Computed values

Ge₆Se₅Te (space group C2/m, No. 12), under uniaxial strain of +3% in the [100] direction, other dimensions fixed by GW (G0W0 from r2SCAN) (remark: doubtful: the gap is so narrow that the bands may be crossed or inverted) -> calculated band gap 0.1 eV
potassium cobalt manganese chloride (KCoMnCl₅) (space group C2/c, No. 15) by r2SCAN+U+rVV10 -> shortest Co–Cl distance 2.27 angstrom, shortest Mn–Cl distance 2.43 angstrom, shortest K–Cl distance 3.06 angstrom
GeSiSrZn₂ (space group I4mm, No. 107) by r²SCAN -> bulk elastic modulus 67 GPa
bismuth copper selenium oxide (space group P4/nmm, No. 129) by r²SCAN -> bulk elastic modulus 86 GPa; vs expt.: bulk modulus = 83 GPa (powder, synchrotron XRD in diamond anvil cell)
Sr3Ga3Al8 (space group Immm) by r²SCAN -> 44 component of the elastic stiffness tensor in Voigt notation 34.1 GPa, 55 component of the elastic stiffness tensor in Voigt notation 36.2 GPa, 66 component of the elastic stiffness tensor in Voigt notation 38.8 GPa
double perovskite LaMgNaO₆Te, v_O defect, crystallographic site 2e, x/a = 0.81, y/b = 0.25, z/c = 0.99 by HSE (remark: further charges may be stable; By its imaginary polar vibration the perfect crystal would distort at 0 K, and these numbers are for the undistorted form) -> transition level ε(+2/0) measured from the VBM 2.75 eV, transition level ε(+2/0) measured down from the CBM 1.96 eV
potassium gallium antimonide (KGaSb) (space group Pmmn, No. 59) by r2SCAN+rVV10 -> VLT (10 nm film) 33 %, hyperbolic spectral bandwidth Δ(ħω) 0.99 eV, absorptive part ε2 of the interband dielectric function averaged from 800 to 2500 nm 0.91
barium cadmium oxide (BaCdO₂) (space group Pnma, No. 62) by r2SCANh -> calculated band gap 2.2 eV
thallium silver barium bromide (Tl₂AgBaBr₅) (space group Cmc2₁, No. 36) by r2SCAN+rVV10 -> average Bader charge of Tl 0.68 e, average Bader charge of Ag 0.46 e, average Bader charge of Ba 1.55 e, average Bader charge of Br -0.67 e
crystalline Mo3VN4 on amorphous ZrO2 with 7 O/nm² between them by r²SCAN (remark: a learned potential made the glass) -> work function of the separated electrode 5.318 eV
C₂H₃KS₃ (space group P2₁/c, No. 14) by r2SCAN+rVV10 -> ΔEf -0.3 eV per atom
Sr6PtAg5 (space group Cmmm) by r²SCAN -> ΔEf -0.3 eV per atom